Calculated properties

TiWO$_4$ in #10; r2SCAN+U and PBEsol+U; strongest infrared line: 188 cm-1; strongest infrared line's intensity: 2193 km/mol; total infrared intensity: 10695 km/mol; highest polar longitudinal frequency: 791 cm-1
NiAs-type NiSe; DFT-r2SCAN; energy of formation: -0.35 eV/atom; vs observed: NiSe (phase not stated): formation enthalpy = -14.1 kcal/mol (298 K)
CuInZrSeS$_2$ in #63; r2SCAN+SOC (remark: The undoped crystal's own electrons and holes change the coefficient by 10 μV/K or more up to 10¹⁸ per cm³ at 600 K and up to 10¹⁹ at 900 K, and the second set's often at heavier doping and lower temperature too. Those values hang on the gap, and on giving electrons and holes the same relaxation time. r2SCAN usually makes a gap too narrow); undoped Seebeck coefficient (600 K): -48 μV/K; undoped Seebeck coefficient (900 K): -42 μV/K
BaMg2Ga2N4 in Cm; DFT-r2SCAN; elastic constant (C11): 214 GPa; elastic constant (C12): 79.7 GPa; elastic constant (C13): 80.0 GPa; elastic constant (C22): 256 GPa; elastic constant (C23): 81.2 GPa; elastic constant (C33): 213 GPa
CuAu-ordered GaAlN$_2$, Si substituting for Ga (Si$_\text{Ga}$), in the growth that favours it most; r2SCAN with HSE06 band edges; formation energy with Fermi level in mid gap: -0.45 eV
MoF$_4$ in #1; r2SCAN+U+rVV10; Neel temperature: 26 K; mean field temperature: 52 K; Curie Weiss temperature: -27 K; magnon bandwidth: 15 meV; fastest magnon speed: 4.5 km/s; slowest magnon speed: 0.88 km/s
Ti$_{15}$S$_{28}$ in #150; r2SCAN+rVV10; barrier to sliding: 0.07 meV/Å²; barrier to sliding, at the harder gap if there are two: 0.07 meV/Å²
LaBO$_3$(101) [Pnma] grown on Ba$_2$OTe(001) [P4/nmm]; r2SCAN+rVV10; work of separation: 0.94 J/m²; shortest distance across: 2.76 Å; interface dipole: -0.32 eV
Lu(OH)$_2$Cl in #11; DFT-HSE06; electronic permittivity: 3.25; refractive index: 1.80; birefringence: 0.071; reflectance below the gap: 0.082; electronic polarisability: 6.91 Å³ per formula unit
Y$_2$ZrS$_5$ in #62; DFT-r2SCAN; bulk over shear modulus: 1.87; longitudinal sound speed: 5.94 km/s; transverse sound speed: 3.32 km/s; mean sound speed: 3.69 km/s; Debye temperature: 402 K; minimum lattice thermal conductivity: 0.94 W/(m K)
LuYO$_4$ in #8; DFT-PBEsol; volume: 12.3 Å³/atom
LiYAlPN$_4$ in #82; an estimate of Ce³⁺'s light (PBEsol ΔSCF and a learned potential's force constants, scaled to measurement); estimated energy of Ce³⁺'s 5d-4f emission: 2.44 eV
enargite-type Cu$_3$SbS$_4$; DFT-HSE06; calculated band gap: 0.48 eV; vs observed: Cu3SbS4 (famatinite, I-42m): band gap = 0.74 eV (298 K)
Y2Ni4Ga3Si in P-4m2; DFT-r2SCAN; states at the Fermi level: 0.51 per eV per atom
WOs in Pmma, (011) surface; DFT-r2SCAN; work function: 4.71 eV
CrB-type NdGa; DFT-r2SCAN; resistivity times mean free path along worst axis: 26.0 ×10⁻¹⁶ Ω m²; spin polarisation of current: 19 %
CsCl$_3$ in #166; r2SCAN+rVV10; nearest neighbours (Cl–Cl): 2.30 Å; nearest neighbours (Cs–Cl): 3.41 Å
MgMoO$_4$ in #13; DFT-r2SCAN; highest polar longitudinal frequency: 899 cm-1
MoTc$_4$Si$_3$ in #63; r2SCAN with the coupling to phonons; Sommerfeld coefficient γ in r2SCAN, with any correction for spin-orbit coupling: 23.21 mJ/(mol K²)
Ti$_5$CN$_4$ in #166; DFT-r2SCAN; highest phonon energy: 87 meV
Rh$_4$Si$_3$As in #6; DFT-r2SCAN; energy of formation: -0.78 eV/atom
TiLiAu in #107; RPA@PBEsol (remark: not the ground state; doubtful: it includes the strain energy of another functional's geometry); energy of formation: -0.19 eV/atom
2H-LaBr$_2$ in #194; r2SCAN+rVV10; energy above hull: 19 meV/atom; cohesive energy: 4.46 eV/atom; density: 4.93 g/cm³
SrCoPdO6 in P-31m, -2% uniaxial strain along [0001]; PET-OMat-S (machine-learned potential); energy relative to the unstrained cell: 1.315 meV/atom; uniaxial stress, positive in tension: -1.548 GPa